Calculated properties

Within r²SCAN, rhombohedral Ba$_{2}$FeRhO$_{6}$ [R$\bar{3}$m] is found to have a ΔH$_{f}$ of -2.06 eV/atom.
cubic molybdenum monocarbide [Fm$\bar{3}$m] was studied in GGA-PBE, where its ρ$_{calc}$ equals 8.61 g cm⁻³, its energy relative to competing phases equals 293 meV/atom, its cohesive energy E$_{c}$ equals 6.92 eV/atom and its density of states at the Fermi energy equals 0.61 per eV per atom. Measurements on it find a density of 9.15 g/cm³ (fcc).
Within GGA-PBE, tetragonal LiUN$_{2}$ [I4$_{1}$/amd] is found to have a cell volume per atom of 13.2 A^3/atom. In the lab, LiUN2 (I41/amd) shows a volume of 13.31 Å³/atom (diffraction).
cubic lithium sulfide was studied in r²SCAN, where its ρ$_{calc}$ equals 1.66 g cm⁻³, its energy relative to competing phases equals -789 meV/atom and its cohesive energy E$_{c}$ equals 3.55 eV/atom. Experiment gives Li2S (Fm-3m) a density of 1.66 g/cm³ and a cohesive energy of 250.8 kcal/mol (antifluorite).
monoclinic Ag$_{2}$Te$_{3}$ [C2] was studied in r2SCAN+rVV10, where its lowest Γ-point optical vibrational wavenumber equals 44 cm⁻¹ and its wavenumber of the highest vibrational mode at the Brillouin zone center with TO–LO splitting equals 162 cm⁻¹.
SrCaFe2O5 [P4/mmm] was studied in r²SCAN, where its ΔH$_{f}$ equals -2.30 eV/atom.
Within HSE, orthorhombic SrSn$_{3}$S$_{4}$ [Cmc2$_{1}$] is found to have a computed band gap of 1.53 eV.
tetragonal BGaP$_{2}$ [P$\bar{4}$m2] was studied in PET-OMat-S (machine-learned potential), where its C$_{44}$ equals 92.35 GPa, its Poisson's ratio (Voigt–Reuss–Hill average) equals 0.221, its calculated Vickers hardness (empirical relation) equals 11.45 GPa, its v$_{L}$ (polycrystal) equals 7.545 km s⁻¹, its aggregate shear-wave velocity V$_{S}$ equals 4.517 km s⁻¹ and its Debye temperature derived from elastic moduli equals 591.6 K.
trigonal BiPdTe [P3m1] was studied in linear response in PBEsol, where its λ$_{ep}$ equals 0.75.
Within PBE+D3(BJ), an atomically thin sheet of monoclinic HfSSe [P2$_{1}$/m] (1L nanosheet) is found to have a cleavage energy of 0.39 J/m².
cubic strontium fluoride [Fm$\bar{3}$m] was studied in GGA-PBEsol, where its lowest optical-branch frequency at the BZ center (negative for an imaginary mode) equals 216.6 cm⁻¹.
tetragonal Ir$_{2}$Pt$_{3}$Al$_{2}$P [P$\bar{4}$2m] was studied in r²SCAN, where its ρ$_{calc}$ equals 15.00 g cm⁻³, its energy relative to competing phases equals 227 meV/atom, its cohesive energy E$_{c}$ equals 5.81 eV/atom and its density of states at the Fermi energy equals 0.45 per eV per atom.